{"compound": "AgCu₂AsSe₄", "space_group": "I4̄2m", "system": "in the unit cell of AgCu₂AsS₄", "method": "PBEsol+U", "calculated band-gap energy [eV]": 0.2}
{"compound": "MnPSe3", "space_group": "C2/m", "method": "HSE06", "calculated band-gap energy [eV]": 2.3, "observed": "MnPSe3 (R-3): optical gap = 2.27 eV (at an unstated temperature, by optical absorption)"}
{"compound": "NaAcFeH₆", "space_group": "P3m1", "method": "HSE06", "calculated band-gap energy [eV]": 3.0}
{"compound": "La₂MgS₃", "space_group": "P3̄m1", "method": "HSE06", "calculated band-gap energy [eV]": 0.0}
{"compound": "Ag₂GeTe₃", "space_group": "Cc", "method": "HSEsol+SOC", "calculated band-gap energy [eV]": 0.1, "observed": "Ag2GeTe3 (phase not stated): band gap = 0.25 eV (thermal gap, transport)"}
{"compound": "TeSe2", "space_group": "P21", "method": "GW (G0W0@r²SCAN)", "calculated band-gap energy [eV]": 1.4}
{"compound": "Rh3Mg2In", "space_group": "P4/mmm", "method": "HSE06", "calculated band-gap energy [eV]": 0.0}
{"compound": "K₂ThO₃", "space_group": "C2/m", "method": "r2SCAN", "calculated band-gap energy [eV]": 4.4}
{"compound": "LaAlS₃", "space_group": "R3̄c", "method": "PBEsol", "calculated band-gap energy [eV]": 1.3}
{"compound": "NiTe₂", "space_group": "Cmcm", "method": "r2SCAN", "calculated band-gap energy [eV]": 0.0, "observed": "NiTe2 (P-3m1): band gap = 0 eV (a metal, no gap)"}
{"compound": "CaV(BO₃)₂", "space_group": "P1̄", "method": "HSE06", "calculated band-gap energy [eV]": 2.6}
{"compound": "LaClAt₂", "space_group": "R3m", "system": "biaxially strained by +2% in the (0001) plane", "method": "N12-SX", "calculated band-gap energy [eV]": 2.8}
{"compound": "MgLaCu₂", "space_group": "P6₃/mmc", "method": "HSE06", "calculated band-gap energy [eV]": 0.0}
{"compound": "ordered ScSn₀.₇₅Ge₀.₂₅", "space_group": "Pmm2", "system": "-2% [001] uniaxial strain", "method": "PBEsol", "calculated band-gap energy [eV]": 0.0}
{"compound": "LaZrIn₂", "space_group": "Pmmm", "method": "r2SCAN", "calculated band-gap energy [eV]": 0.0}
{"compound": "Ta3W2Mo", "space_group": "Cmmm", "system": "+0.5% biaxial strain in the (100) plane", "method": "r2SCAN", "calculated band-gap energy [eV]": 0.0}